At the PBE level, ordered W0.5Mo2.5Pt [P-4m2] shows a density of electronic states g(E) within roughly 0.2 eV on either side of the Fermi level of 0.929 states/eV per atom. Experimentally, BN (hexagonal (h-BN), P63/mmc) has a smallest direct gap of 6.45 eV (film, doped, 300 K, photocurrent excitation spectroscopy). At the r2SCAN+D3(BJ) level, w-boron nitride [P63mc] shows a computed lowest direct bandgap of 9.032 eV.